Simulation summary

| Formula | Space group | Method | Result | measured |
|---|---|---|---|---|
| orthorhombic Ir1 Pt3 Sc4 | Pmmm, no. 47 | r2SCAN | E above hull 21 meV/atom; atomization energy per atom 6.28 eV atom⁻¹; Fermi-level density of states 0.49 per eV per atom; Sommerfeld parameter γ from the bare DOS at E_F 9.28 mJ/(mol K²); density 11.4 g/cm³; ΔE_f with SOC -1.223 eV atom⁻¹ | - |
| tetragonal Ba1 In6 | P4/nbm, no. 125 | r2SCAN | E above hull 36 meV/atom; atomization energy per atom 2.68 eV atom⁻¹; Fermi-level density of states 0.27 per eV per atom; Sommerfeld parameter γ from the bare DOS at E_F 4.41 mJ/(mol K²); density 6.56 g/cm³ | - |
| LaCuSi | P4/nmm | r2SCAN | E above hull 69 meV/atom; atomization energy per atom 4.76 eV atom⁻¹; Fermi-level density of states 0.40 per eV per atom; Sommerfeld parameter γ from the bare DOS at E_F 2.82 mJ/(mol K²); density 6.06 g/cm³ | - |
| rhombohedral Pt4 Th3 | R-3, no. 148 | r2SCAN | E above hull 9 meV/atom; atomization energy per atom 7.10 eV atom⁻¹; Fermi-level density of states 0.61 per eV per atom; Sommerfeld parameter γ from the bare DOS at E_F 10.08 mJ/(mol K²); density 15.41 g/cm³; ΔE_f with SOC -1.289 eV atom⁻¹ | - |
| tetragonal In1 Pt6 V1 | P4/mmm, no. 123 | r2SCAN | E above hull 0.0 meV/atom; atomization energy per atom 5.65 eV atom⁻¹; Fermi-level density of states 0.64 per eV per atom; Sommerfeld parameter γ from the bare DOS at E_F 12.08 mJ/(mol K²); density 17.94 g/cm³; ΔE_f with SOC -0.485 eV atom⁻¹ | - |
| orthorhombic Ba1 Bi1 Pt1 Sb1 | Cmcm, no. 63 | r2SCAN+rVV10 | E above hull 35 meV/atom; atomization energy per atom 4.26 eV atom⁻¹; Fermi-level density of states 0.30 per eV per atom; Sommerfeld parameter γ from the bare DOS at E_F 2.80 mJ/(mol K²); density 9.45 g/cm³; ΔE_f with SOC -0.792 eV atom⁻¹ | - |
| monoclinic Au1 Ca3 Sn3 | C2/m, no. 12 | r2SCAN | E above hull 0.0 meV/atom; atomization energy per atom 3.55 eV atom⁻¹; Fermi-level density of states 0.24 per eV per atom; Sommerfeld parameter γ from the bare DOS at E_F 3.99 mJ/(mol K²); density 5.79 g/cm³; ΔE_f with SOC -0.779 eV atom⁻¹ | - |
| HfZrCu | P4/mmm | r2SCAN | E above hull 0.0 meV/atom; atomization energy per atom 5.46 eV atom⁻¹; Fermi-level density of states 0.47 per eV per atom; Sommerfeld parameter γ from the bare DOS at E_F 3.36 mJ/(mol K²); density 9.75 g/cm³; ΔE_f with SOC -0.144 eV atom⁻¹ | - |
| Zr5PdBi3 | P63/mcm | r2SCAN | E above hull 0.0 meV/atom; atomization energy per atom 4.93 eV atom⁻¹; Fermi-level density of states 0.62 per eV per atom; Sommerfeld parameter γ from the bare DOS at E_F 13.14 mJ/(mol K²); density 9.84 g/cm³; ΔE_f with SOC -0.513 eV atom⁻¹ | - |
| tetragonal Mo2 Nb1 | I4/mmm, no. 139 | r2SCAN | E above hull 0.0 meV/atom; atomization energy per atom 6.01 eV atom⁻¹; Fermi-level density of states 0.45 per eV per atom; Sommerfeld parameter γ from the bare DOS at E_F 3.15 mJ/(mol K²); density 9.63 g/cm³ | - |
| Mg2ZnRuO6 | R3 | r2SCAN | E above hull 55 meV/atom; atomization energy per atom 4.68 eV atom⁻¹; Fermi-level density of states 0.30 per eV per atom; Sommerfeld parameter γ from the bare DOS at E_F 7.0 mJ/(mol K²); density 4.98 g/cm³ | - |
| trigonal Ba3 N2 | P-3m1, no. 164 | r2SCAN+rVV10 | E above hull 84 meV/atom; atomization energy per atom 3.85 eV atom⁻¹; Fermi-level density of states 0.53 per eV per atom; Sommerfeld parameter γ from the bare DOS at E_F 6.25 mJ/(mol K²); density 5.05 g/cm³ | Ba3 N2 (phase not stated): density 4.78 g/cm³ (298 K) |
| orthorhombic In1 Ni2 Tm2 | Cmmm, no. 65 | r2SCAN | E above hull 0.0 meV/atom; Fermi-level density of states 0.49 per eV per atom; Sommerfeld parameter γ from the bare DOS at E_F 5.75 mJ/(mol K²); density 9.80 g/cm³ | - |
| V2Mn3Ga | Cmmm | r2SCAN | E above hull 3 meV/atom; atomization energy per atom 3.93 eV atom⁻¹; Fermi-level density of states 0.40 per eV per atom; Sommerfeld parameter γ from the bare DOS at E_F 5.58 mJ/(mol K²); density 6.80 g/cm³ | - |
| rhombohedral Ir2 La6 N1 Rh1 | R3, no. 146 | r2SCAN | E above hull 98 meV/atom; atomization energy per atom 5.59 eV atom⁻¹; Fermi-level density of states 0.35 per eV per atom; Sommerfeld parameter γ from the bare DOS at E_F 8.3 mJ/(mol K²); density 7.92 g/cm³; ΔE_f with SOC -0.767 eV atom⁻¹ | - |
| Star-of-David 1T-TaSe2 | P-1, no. 2 | r2SCAN+rVV10 | E above hull 8 meV/atom; atomization energy per atom 5.51 eV atom⁻¹; Fermi-level density of states 0.18 per eV per atom; Sommerfeld parameter γ from the bare DOS at E_F 1.29 mJ/(mol K²); density 8.39 g/cm³; ΔE_f with SOC -0.927 eV atom⁻¹ | TaSe2 (2H, P63/mmc): density 8.669 g/cm³; TaSe2 (P63/mmc): Sommerfeld coefficient 4.5 mJ/(mol K²) (with the Fermi surface partly gapped by charge-density waves, from the heat capacity) |